Calculated properties

| Compound | Symmetry | Functional | Result | measured |
|---|---|---|---|---|
| Mn₂TiGa | P4/mmm | DFT (r2SCAN) | formation energy relative to the convex hull 10 meV atom⁻¹; cohesive energy (E_coh) 3.77 eV/atom; Fermi-level density of states 0.41 per eV per atom; γ_band 3.88 mJ/(mol K²); density 6.95 g cm⁻³ | - |
| Ca₃AgZn₂ | P4/mmm | DFT (r2SCAN) | formation energy relative to the convex hull 33 meV atom⁻¹; cohesive energy (E_coh) 2.25 eV/atom; Fermi-level density of states 0.67 per eV per atom; γ_band 9.54 mJ/(mol K²); density 4.04 g cm⁻³ | - |
| BaNiPaSe₄ | P2₁/m | r2SCAN+rVV10 | formation energy relative to the convex hull 48 meV atom⁻¹; cohesive energy (E_coh) 5.04 eV/atom; Fermi-level density of states 0.25 per eV per atom; γ_band 4.20 mJ/(mol K²); density 7.20 g cm⁻³; formation energy E_f calculated with spin–orbit coupling (SOC) -1.501 eV/atom | - |
| BaPd₂Al | P6₃/mmc | DFT (r2SCAN) | formation energy relative to the convex hull 26 meV atom⁻¹; cohesive energy (E_coh) 4.20 eV/atom; Fermi-level density of states 0.46 per eV per atom; γ_band 4.36 mJ/(mol K²); density 6.57 g cm⁻³ | - |
| Zr₅Ru₁₉P₁₂ | P6̄2m | DFT (r2SCAN) | formation energy relative to the convex hull 0.0 meV atom⁻¹; cohesive energy (E_coh) 6.13 eV/atom; Fermi-level density of states 0.46 per eV per atom; γ_band 39.2 mJ/(mol K²); density 8.90 g cm⁻³ | - |
| Ta₈VGa₂ | C2/m | DFT (r2SCAN) | formation energy relative to the convex hull 102 meV atom⁻¹; cohesive energy (E_coh) 6.82 eV/atom; Fermi-level density of states 0.80 per eV per atom; γ_band 20.7 mJ/(mol K²); density 14.47 g cm⁻³; formation energy E_f calculated with spin–orbit coupling (SOC) -0.092 eV/atom | - |
| iota-phase Ce₇O₁₂ | - | r2SCAN+U | formation energy relative to the convex hull 0.0 meV atom⁻¹; Fermi-level density of states 1.37 per eV per atom; γ_band 61.2 mJ/(mol K²); density 6.54 g cm⁻³ | - |
| SrNiSnGe₂ | I4mm | DFT (r2SCAN) | formation energy relative to the convex hull 51 meV atom⁻¹; cohesive energy (E_coh) 3.91 eV/atom; Fermi-level density of states 0.38 per eV per atom; γ_band 4.45 mJ/(mol K²); density 6.52 g cm⁻³; formation energy E_f calculated with spin–orbit coupling (SOC) -0.415 eV/atom | - |
| SrCuSn₃ | Cmcm | DFT (r2SCAN) | formation energy relative to the convex hull 8 meV atom⁻¹; cohesive energy (E_coh) 3.46 eV/atom; Fermi-level density of states 0.33 per eV per atom; γ_band 3.85 mJ/(mol K²); density 6.46 g cm⁻³; formation energy E_f calculated with spin–orbit coupling (SOC) -0.364 eV/atom | - |
| PdCuAg₂ | Pmma | DFT (r2SCAN) | formation energy relative to the convex hull 58 meV atom⁻¹; cohesive energy (E_coh) 3.46 eV/atom; Fermi-level density of states 0.26 per eV per atom; γ_band 2.40 mJ/(mol K²); density 10.49 g cm⁻³ | - |
| Ca3Cu2Si4 | C2/m | DFT (r2SCAN) | formation energy relative to the convex hull 5 meV atom⁻¹; cohesive energy (E_coh) 4.15 eV/atom; Fermi-level density of states 0.36 per eV per atom; γ_band 7.56 mJ/(mol K²); density 3.29 g cm⁻³ | - |
| Ce₅CmN₆ | C2/m | DFT (r2SCAN) | formation energy relative to the convex hull 4 meV atom⁻¹; cohesive energy (E_coh) 6.04 eV/atom; Fermi-level density of states 0.89 per eV per atom; γ_band 2.51 ×10⁻⁴ k_B/K per atom; density 8.76 g cm⁻³; total magnetization 3.71 μB per formula unit | - |
| Ni₄Zn | R3̄m | DFT (r2SCAN) | formation energy relative to the convex hull 75 meV atom⁻¹; cohesive energy (E_coh) 4.04 eV/atom; Fermi-level density of states 1.00 per eV per atom; γ_band 11.85 mJ/(mol K²); density 9.09 g cm⁻³ | - |
| La₂ScRh₄Sb₃ | P4̄m2 | DFT (r2SCAN) | formation energy relative to the convex hull 44 meV atom⁻¹; cohesive energy (E_coh) 5.14 eV/atom; Fermi-level density of states 0.63 per eV per atom; γ_band 14.9 mJ/(mol K²); density 8.46 g cm⁻³; formation energy E_f calculated with spin–orbit coupling (SOC) -1.006 eV/atom | - |
| SrLa₂MgCo | P4/mmm | DFT (r2SCAN) | formation energy relative to the convex hull 109 meV atom⁻¹; cohesive energy (E_coh) 3.19 eV/atom; Fermi-level density of states 0.70 per eV per atom; γ_band 8.20 mJ/(mol K²); density 4.74 g cm⁻³ | - |
| Y₅Cu | C2/m | DFT (r2SCAN) | formation energy relative to the convex hull 67 meV atom⁻¹; cohesive energy (E_coh) 4.10 eV/atom; Fermi-level density of states 0.88 per eV per atom; γ_band 12.42 mJ/(mol K²); density 4.80 g cm⁻³ | - |
| NiRuCuSi | F-43m | DFT (r2SCAN) | formation energy relative to the convex hull 101 meV atom⁻¹; cohesive energy (E_coh) 5.17 eV/atom; Fermi-level density of states 0.44 per eV per atom; γ_band 4.16 mJ/(mol K²); density 8.96 g cm⁻³ | - |
| SrIr₂Zn₃ | P6/mmm | DFT (r2SCAN) | formation energy relative to the convex hull 0.0 meV atom⁻¹; cohesive energy (E_coh) 3.79 eV/atom; Fermi-level density of states 0.41 per eV per atom; γ_band 5.82 mJ/(mol K²); density 10.38 g cm⁻³; formation energy E_f calculated with spin–orbit coupling (SOC) -0.368 eV/atom | - |
| CaYNi2Ge4 | Amm2 | DFT (r2SCAN) | formation energy relative to the convex hull 0.0 meV atom⁻¹; cohesive energy (E_coh) 4.54 eV/atom; Fermi-level density of states 0.34 per eV per atom; γ_band 6.40 mJ/(mol K²); density 6.23 g cm⁻³ | - |
| Sn₃Te₄ | C2/m | r2SCAN+rVV10 | formation energy relative to the convex hull 0.0 meV atom⁻¹; cohesive energy (E_coh) 3.17 eV/atom; Fermi-level density of states 0.47 per eV per atom; γ_band 7.84 mJ/(mol K²); density 6.47 g cm⁻³; formation energy E_f calculated with spin–orbit coupling (SOC) -0.248 eV/atom | - |
| BaZnBi₂ | I4/mmm | r2SCAN+rVV10 | formation energy relative to the convex hull 1 meV atom⁻¹; cohesive energy (E_coh) 2.87 eV/atom; Fermi-level density of states 0.14 per eV per atom; γ_band 1.32 mJ/(mol K²); density 8.16 g cm⁻³; formation energy E_f calculated with spin–orbit coupling (SOC) -0.618 eV/atom | Sommerfeld coefficient 0.48 mJ/(mol K²) (at a low temperature, from the heat capacity, on a single crystal), density 7.98 g/cm³ (SrZnBi2 type, single crystal, X-ray density, X-ray diffraction) |
| La₂Co₂Ge | C2/c | DFT (r2SCAN) | formation energy relative to the convex hull 198 meV atom⁻¹; cohesive energy (E_coh) 4.51 eV/atom; Fermi-level density of states 0.64 per eV per atom; γ_band 7.55 mJ/(mol K²); density 7.58 g cm⁻³ | - |
| Pd3PtIn2 | Cmmm | DFT (r2SCAN) | formation energy relative to the convex hull 41 meV atom⁻¹; cohesive energy (E_coh) 4.31 eV/atom; Fermi-level density of states 0.31 per eV per atom; γ_band 4.32 mJ/(mol K²); density 12.45 g cm⁻³; formation energy E_f calculated with spin–orbit coupling (SOC) -0.504 eV/atom | - |
| Bi₂PtO₄ | P4/ncc | DFT (r2SCAN) | formation energy relative to the convex hull 27 meV atom⁻¹; cohesive energy (E_coh) 4.14 eV/atom; Fermi-level density of states 0.15 per eV per atom; γ_band 2.52 mJ/(mol K²); density 9.95 g cm⁻³; formation energy E_f calculated with spin–orbit coupling (SOC) -0.941 eV/atom | - |